Calculated properties

We ran r²SCAN+rVV10 on LuWN3 [Pna21] and found that its crystallographic density Dx is 11.51 g/cm³, its energy above the lowest-energy combination of other phases is -55 meV per atom and its crystal binding energy relative to isolated atoms is 6.71 eV/atom.

We ran r²SCAN+rVV10 on Bi2OS2 [P4/nmm] and found that its conduction-band density of states effective mass is 1.47 mₑ, its lightest principal electron mass is 0.17 mₑ, its electron effective mass in the heaviest direction is 22.91 mₑ, its CB to CB+1 separation ΔE at the CBM k-point is 0.12 eV, its hole density-of-states effective mass is 1.18 mₑ and its minimum eigenvalue of the hole effective-mass tensor is 0.14 mₑ.

We ran DFT-r2SCAN on CrB-type LaGa and found that its crystallographic density Dx is 6.18 g/cm³, its energy above the lowest-energy combination of other phases is -14 meV per atom, its crystal binding energy relative to isolated atoms is 4.08 eV/atom and its density of states at the Fermi level is 0.65 per eV per atom.

When Pb2BiOF5 [Imm2] is calculated with DFT-PBEsol, the volume is 16.6 Å^3/atom.

When MoReTe2 [Pm] is calculated with r²SCAN+rVV10, the maximum plasma energy ħω_p is 3.29 eV and the ωp,max/ωp,mid is 8.8.

When Cs2HgI4 [P21/m] is calculated with DFT-r2SCAN, the crystallographic density Dx is 4.58 g/cm³, the energy above the lowest-energy combination of other phases is -7 meV per atom and the crystal binding energy relative to isolated atoms is 2.19 eV/atom.

We ran DFT-r2SCAN on Sr3BeO4 [R-3c] and found that its computed bandgap is 3.87 eV.

We ran r²SCAN+rVV10 on Pb3AlF9 [R-3] and found that its magnetic moment per atom is 0.00 μB per atom.

We ran r²SCAN+rVV10 on SrFe2OS2 [Pmmn] and found that its largest site-resolved magnetic moment is 2.91 μB, its μ0M is 0.00 T and its energy gain of the FM state over the most stable alternative spin configuration is -81 meV per magnetic atom. In the lab, it shows an ordered moment of 3.31 μB (for Fe, 10 K, neutron powder diffraction).

When BeSbF5 [Pna21] is calculated with r²SCAN+rVV10, the volume is 13.1 Å^3/atom.

We ran DFT-r2SCAN on LaAgBi2 [P4/nmm] and found that its crystallographic density Dx is 9.63 g/cm³, its energy above the lowest-energy combination of other phases is -28 meV per atom, its crystal binding energy relative to isolated atoms is 3.53 eV/atom and its density of states at the Fermi level is 0.28 per eV per atom.

When RbCdSb [P63/mmc] is calculated with DFT-HSE06, the computed min. direct gap is 0.67 eV.